Simulation summary

monoclinic Ta₂PdSe₆ (C2/m), sheet, layer count 1 by optB88-vdW -> electron work function 5.2 eV
cubic TlSe(100) slab (Fm3̄m) by DFT (PBE) -> electron work function 4.9 eV
Si, sheet by DFT (PBE) -> electron work function 4.7 eV
rhombohedral BaPtZnGa(112̄0) slab (R3m), 8.8 Å thick film by DFT (PBEsol) -> electron work function 3.1 eV
α-Sn (Fd-3m), (111) surface by DFT (PBE) -> electron work function 4.3 eV [lab value: Sn (I41/amd): work function = 4.42 eV]
cubic Y₂IrSn(110) slab (Fm3̄m) by r2SCAN+rVV10 -> electron work function 3.3 eV
ScPdAs (P4/nmm), (001) surface by r2SCAN+rVV10 -> electron work function 3.2 eV